DFT results

compound	space group	case	method	volume [Å³/atom]	measured
CaMoF6	R-3	-	r2SCAN+U	16.3	-
MgAlB4	P6/mmm, no. 191	1/1 SL	CHGNet 0.3.0 (machine-learned potential)	9.1	-
NbGe5	P1, no. 1	-	DFT-r2SCAN	19.7	-
Cu3Ag	Pmmn	-	DFT-r2SCAN	13.0	-
NaNCO	R3m	-	CHGNet 0.3.0 (machine-learned potential)	14.7	volume 13.93 Å³/atom (diffraction)
tungstenite (tungsten disulfide)	P6_3/mmc, no. 194	+1% isotropic strain within the (0001) plane	r2SCAN+D3(BJ)	18.3	unstrained WS2 (P63/mmc): volume 17.68 Å³/atom (diffraction)
ordered CaTiGe0.25Si0.75O5	P1, no. 1	-	DFT-r2SCAN	11.7	-
LaThN2I	P2_1/m, no. 11	at 1 GPa	DFT-r2SCAN	25.6	-